As measured, Pb3SeO5 (Cmc21, Z = 4, diffraction) is found to have a conventional cell volume of 652 Å³.
As measured, H2CICl (Pna21, 40 atoms per cell, 180 K, diffraction) is found to have a conventional cell volume of 828 Å³.
As measured, PdO2 (P42/mnm, Z = 2, powder) is found to have a conventional cell volume of 62 Å³.
As measured, CoGa2O4 (alloy, Fd-3m, 56 atoms per cell, synchrotron powder XRD) is found to have a conventional cell volume of 577 Å³.
As measured, YbNiSn (Pnma, Z = 4, X-ray powder diffraction) is found to have a conventional cell volume of 235 Å³.
As measured, HfN (B1 (NaCl), Fm-3m, Z = 4) is found to have a conventional cell volume of 93 Å³.
SnTaS2 (P63/mmc, Z = 2, 425 K) was studied experimentally, and its conventional cell volume equals 165 Å³.
LaMg3 (cubic BiF3-type, Fm-3m, Z = 4, single crystal, powder X-ray diffraction) was studied experimentally, and its conventional cell volume equals 416 Å³.
As measured, NbRh3 (Pm-3m, 4 atoms per cell, diffraction) is found to have a conventional cell volume of 58 Å³.
As measured, Eu2B5Os3 (C2, 20 atoms per cell, diffraction) is found to have a conventional cell volume of 287 Å³.
H4PbC6S2 (P21/c, 52 atoms per cell, 293 K, diffraction) was studied experimentally, and its conventional cell volume equals 679 Å³.
K3Zn2F7 (I4/mmm, Z = 2, diffraction) was studied experimentally, and its conventional cell volume equals 349 Å³.